With DFT (r2SCAN), we obtain for SrCdI₄ in Cmcm an average volume per atom of 45.8 Å3/atom.
Calculations on BaCa2YAu4 in R-3m with DFT (r2SCAN) yield an average volume per atom of 26.1 Å3/atom.
Calculations on CaMgZn in I4mm with DFT (r2SCAN) yield an average volume per atom of 24.0 Å3/atom.
With PET-OMat-S (machine-learned potential), we obtain for Y4N3 in R-3m (at 4 GPa) an average volume per atom of 16.8 Å3/atom.
With HSE12s, we obtain for Pt4Sn in I4/m an average volume per atom of 15.9 Å3/atom.
With DFT (r2SCAN), we obtain for Sr2Mg12Zn7 in P-6 an average volume per atom of 22.0 Å3/atom.
With DFT (r2SCAN), we obtain for beta-PbO2 in P42/mnm an average volume per atom of 14.1 Å3/atom. Measurements on it find a volume of 13.87 Å³/atom (diffraction).
With PET-OMat-S (machine-learned potential), we obtain for PdAuAgIn₂ in P3m1 an average volume per atom of 20.8 Å3/atom.
With DFT (r2SCAN), we obtain for Au2NiAl in P4/mmm an average volume per atom of 14.7 Å3/atom.
With DFT (r2SCAN), we obtain for CuCoNiSn₂ in P3m1 an average volume per atom of 15.6 Å3/atom.
Calculations on CaLa₄Au₅ in P4/mmm with DFT (r2SCAN) yield an average volume per atom of 26.3 Å3/atom.
With r2SCAN+rVV10, we obtain for Pt2AuIn3Sn3 in P3m1 an average volume per atom of 22.4 Å3/atom.
With rVV10, we obtain for ZnWS₄ in P2/c an average volume per atom of 21.2 Å3/atom.
With r2SCAN+U, we obtain for MgNiZrO₄ in P2/c an average volume per atom of 10.8 Å3/atom.
Calculations on HfICl₂ in Pmmn with r2SCAN+rVV10 yield an average volume per atom of 31.2 Å3/atom.
With r2SCAN+rVV10, we obtain for Sr2ZnSbAs in Cmc21 an average volume per atom of 29.2 Å3/atom.